Tl2Te [P-3m1] / rMS-RPBEl / volume per atom 38.6 A^3/atom [observed: Tl2Te (C2/c): volume = 32.68 Å³/atom (293 K, diffraction)]
Ag2Cu4Sr3 [C2/m] / r²SCAN / density of states at the Fermi level 0.36 per eV per atom
PtF3 [R-3c] / HSEsol (remark: doubtful: it relaxed to a cell whose proportions differ from the given one's by over 8%) / DOS within ~0.4 eV of E_F 0.299 states/eV per atom
Al3FeYb2 [R-3m] / r²SCAN / unscreened plasma energy of the conduction electrons 3.16 eV / lowest plasmon frequency 14.67 eV / plasmonic quality factor −ε_1/ε_2 at 633 nm 0.24 / solar absorptivity of the opaque material 39 % / VLT (10 nm film) 25 % / hyperbolic window width 0.00 eV
Tm3ErLi4Te8 [R-3m] / r²SCAN+rVV10 / volume per atom 27.7 A^3/atom
Al2PdV [P4/mmm] / PBEsol / lowest zone-centre optic mode frequency (negative when imaginary) 140.1 cm⁻¹ / phonon-limited basal-plane resistivity at 300 K 18.19 micro-ohm cm / phonon contribution to the c-axis resistivity at 300 K 14.52 micro-ohm cm / λ 0.228 / electron mean free path (EMFP) at 300 K 7.579 nm
CrIr [Pnma] / r²SCAN / bulk resistivity times mean free path along the axis where the product is largest 20.9 ×10⁻¹⁶ Ω m²
low quartz (SiO2), complex of C incorporated on the O sublattice and a vacant O site / HSE06 (remark: C_O–v_O(-2) has rearranged away from the named sites; shallow levels aren't counted) / most negative stable charge state -2 e
C14 Cr2Ti, (0001) face, terminated by half a plane of Cr, with Ti beneath / r²SCAN / displacement of surface chromium atoms away from the middle of the slab -0.27 Å
Zr3C2Te [P-3m1] / r²SCAN / enthalpy of formation -0.98 eV atom⁻¹
Sn2Mg6La [P4/mmm] / r²SCAN / Sn 5p orbital occupancy per atom 3.6 / mean energy of the filled tin 5p states measured from the Fermi level -2.62 eV
rock-salt HfN [Fm-3m], Mg incorporated on the Hf sublattice, substitution level 1/27 / M06-SX / DOS within ~0.4 eV of E_F 0.192 states/eV per atom
GaAgGeSiAs4 [I-4], temperature: 300, grain: 50 / Boltzmann equation in r²SCAN / directionally averaged lattice thermal conductivity κ_L at 300 K from the r2SCAN phonon BTE 9.37 W m-1 K-1 / lowest directional κ_L at 300 K (r2SCAN, phonon BTE) 8.17 W m-1 K-1 / κ_L,max/κ_L,min at 300 K (r2SCAN, BTE) 1.22 / r2SCAN BTE mode-averaged phonon linewidth normalized by frequency at 300 K 0.84 % / proportion of κ_L due to wave-like phonon tunnelling at 300 K (Boltzmann equation, r2SCAN) 0.74 % / isotropically averaged lattice contribution to the thermal conductivity for a crystallite size of 50 nm at 300 K (DFT, r2SCAN) 3 W m-1 K-1
WMnSrBaO6 [F-43m] / r²SCAN+U / principal EFG component V_zz at the Ba site 0.00 ×10²¹ V/m² / principal EFG component V_zz at the Sr site 0.00 ×10²¹ V/m² / principal EFG component V_zz at the Mn site -0.01 ×10²¹ V/m² / Mn-site field-gradient asymmetry parameter 0.00 / absolute value of the nuclear quadrupole coupling constant of manganese 0.077 MHz / Mn NQR frequency ν_NQR (highest line) 0.023 MHz
WV2 [I4/mmm] / r²SCAN (remark: without LO-TO splitting) / highest phonon wavenumber at q = 0 (without LO–TO splitting) 281 cm⁻¹
MgAg2GeS4 [I-4] / strained cells' stresses (r²SCAN) / longitudinal modulus used as AMSET input 82 GPa